Calculated properties

Compound & Space group & observed & Method & Result \\
\hline
VN2Cl2 & Immm & - & r2SCAN+rVV10 & largest atomic moment 1.83 μB; magnetisation 0.00 T; lead of parallel spins over the best other order -130 meV per magnetic atom \\
ilmenite sodium antimonate & No. 148 & band gap = 3.6 eV (ilmenite) & hybrid DFT (HSE06) & calculated least direct gap 4.86 eV \\
trigonal Zr2CN & No. 164 & - & DFT-LDA & formation energy -1.5 eV per atom \\
tetragonal CdInPSe4 & No. 82 & - & r2SCAN+rVV10 & magnetic moment 0.0 μB per atom \\
orthorhombic Hg24Pb17Se11 & No. 38 & - & DFT (r2SCAN) & density 10.35 g/cm³; energy above competing phases 21 meV/atom; cohesive energy 1.93 eV/atom; states at Fermi level 0.21 per eV per atom \\
orthorhombic NaBiS2 (sodium bismuth sulfide) & No. 66 & NaBiS2 (alloy, Fm-3m): band gap = 1.4 eV (nanostructure, optical absorption) & hybrid DFT (HSE06) & calculated least direct gap 1.38 eV \\
cubic Tl2CuRhBr6 & No. 225 & - & hybrid DFT (HSE06) & calculated least direct gap 1.40 eV \\
cubic PdAl & No. 198 & - & DFT (PBEsol) & density of states within about 0.2 eV of the Fermi level 0.240 states/eV per atom \\